We ran r²SCAN+U on BiMg2MnO6 (P1) and found that its calculated lowest direct bandgap is 0.95 eV. We ran HSE06 on Rb4ClF3 (Cmmm) and found that its calculated lowest direct bandgap is 6.68 eV and its bandgap calculated with spin–orbit coupling (SOC) is 6.66 eV. We ran r²SCAN+rVV10 on USn2Se4 (Pbam) and found that its calculated lowest direct bandgap is 0.79 eV and its bandgap calculated with spin–orbit coupling (SOC) is 0.40 eV. We ran r²SCAN+rVV10 on Mg4Te3Se (P-4m2) and found that its calculated lowest direct bandgap is 2.76 eV and its bandgap calculated with spin–orbit coupling (SOC) is 2.51 eV. When C16H12FeN8 (C2/c) is calculated with r²SCAN+rVV10, the calculated lowest direct bandgap is 1.51 eV. When NaSnP (P63mc) is calculated with GW (G₀W₀@r²SCAN), the calculated lowest direct bandgap is 2.00 eV, the quasiparticle weight at the valence band maximum is 0.75, the renormalisation factor Z at the conduction-band minimum is 0.78, the bandgap calculated with spin–orbit coupling (SOC) is 1.33 eV and the calculated lowest direct bandgap including spin-orbit interaction is 1.99 eV. Experimentally, it has a band gap of 0.95 eV (powder, diffuse reflectance). When RbK2CeI6 (R3) is calculated with HSE06, the calculated lowest direct bandgap is 4.45 eV. We ran LC-ωPBE on antifluorite sodium selenide (structure relaxed with r2SCAN+rVV10) and found that its calculated lowest direct bandgap is 7.63 eV. We ran HSE06 on CrIrF6 (R-3) and found that its calculated lowest direct bandgap is 3.56 eV and its bandgap calculated with spin–orbit coupling (SOC) is 3.25 eV. When europium manganite (Pnma) is calculated with PBE0, the calculated lowest direct bandgap is 2.97 eV. We ran GW (G₀W₀@r²SCAN) on boron carbide (Cm) and found that its calculated lowest direct bandgap is 4.39 eV, its quasiparticle weight at the valence band maximum is 0.81 and its renormalisation factor Z at the conduction-band minimum is 0.82. When B4C (R-3m) is measured, the band gap is 2.09 eV (optical measurements). We ran HSE06 on Rb5N2I4 (P2/m) and found that its calculated lowest direct bandgap is 1.72 eV and its bandgap calculated with spin–orbit coupling (SOC) is 1.63 eV. We ran HSE06 on Cs3Dy2ScTe6 (C2/m) (remark: 4f levels left out) and found that its calculated lowest direct bandgap is 2.44 eV, its bandgap calculated with spin–orbit coupling (SOC) is 1.47 eV and its calculated lowest direct bandgap including spin-orbit interaction is 2.15 eV. When KAmHfZrO6 (Cm) is calculated with r²SCAN, the calculated lowest direct bandgap is 0.78 eV and the bandgap calculated with spin–orbit coupling (SOC) is 0.49 eV. When Cu2MnSnTeSe3 (Cm) is calculated with r²SCAN+rVV10, the calculated lowest direct bandgap is 0.19 eV and the bandgap calculated with spin–orbit coupling (SOC) is 0.15 eV. We ran HSE06 on C2O2N2Br2 (P2_12_12_1) and found that its calculated lowest direct bandgap is 4.14 eV and its bandgap calculated with spin–orbit coupling (SOC) is 4.13 eV. When protactinium tetrabromide (I4_1/amd) is calculated with HSE06, the calculated lowest direct bandgap is 3.04 eV. When NaMo6Cl13 (P-1) is calculated with HSE06, the calculated lowest direct bandgap is 3.58 eV and the bandgap calculated with spin–orbit coupling (SOC) is 3.55 eV. When lead fluoride (Fm-3m) is calculated with HSE06, the calculated lowest direct bandgap is 5.86 eV and the bandgap calculated with spin–orbit coupling (SOC) is 5.33 eV. In experiments on it, the band gap is 5.0 eV (cubic) and the band gap is 5.84 eV (298 K, reflectance). When zinc aluminum selenide (I-42m) is calculated with HSE06, the calculated lowest direct bandgap is 3.08 eV, the bandgap calculated with spin–orbit coupling (SOC) is 2.95 eV and the calculated lowest direct bandgap including spin-orbit interaction is 2.95 eV. Experimentally, ZnAl2Se4 (I-4) has a band gap of 3.52 eV (13 K, optical energy gap). We ran HSE06 on K3PrPm2O6 (C2/m) (remark: 4f levels left out) and found that its calculated lowest direct bandgap is 5.24 eV. We ran r²SCAN+rVV10 on Cs3TaTe2S2 (Pnma) and found that its calculated lowest direct bandgap is 2.32 eV. When Mg2ZnBeTe4 (I-4) is calculated with HSE06, the calculated lowest direct bandgap is 3.08 eV. We ran HSE06 on BiGeTe3 (P-31m) and found that its calculated lowest direct bandgap is 0.83 eV. When Rb3Ce2BiSe6 (C2/m) is calculated with HSE06, the calculated lowest direct bandgap is 3.54 eV. We ran r²SCANh on MgCdZn2S4 (I-42m) and found that its calculated lowest direct bandgap is 3.25 eV, its bandgap calculated with spin–orbit coupling (SOC) is 3.22 eV, its D_calc is 3.79 g cm⁻³ and its decomposition energy (negative if stable) is 24 meV per atom. When Ag3W2O8 (C2/m) is calculated with HSE06, the calculated lowest direct bandgap is 1.71 eV, the bandgap calculated with spin–orbit coupling (SOC) is 1.66 eV, the D_calc is 6.39 g cm⁻³ and the decomposition energy (negative if stable) is 68 meV per atom. We ran HSE06 on Li2Fe2Cl7 (C2/m) and found that its calculated lowest direct bandgap is 1.08 eV. When Cu6GaO8Br (Fm-3m) is calculated with r²SCAN, the calculated lowest direct bandgap is 0.15 eV. We ran HSE06 on RaAc2PdO5 (P4/mbm) and found that its calculated lowest direct bandgap is 4.24 eV, its bandgap calculated with spin–orbit coupling (SOC) is 4.20 eV and its calculated lowest direct bandgap including spin-orbit interaction is 4.21 eV. When Na2PuGeSe4 (P2/m) is calculated with r²SCAN+rVV10, the calculated lowest direct bandgap is 0.39 eV and the bandgap calculated with spin–orbit coupling (SOC) is 0.29 eV. When Sr4Nb2O9 (C2/c) is calculated with r²SCAN, the calculated lowest direct bandgap is 3.54 eV.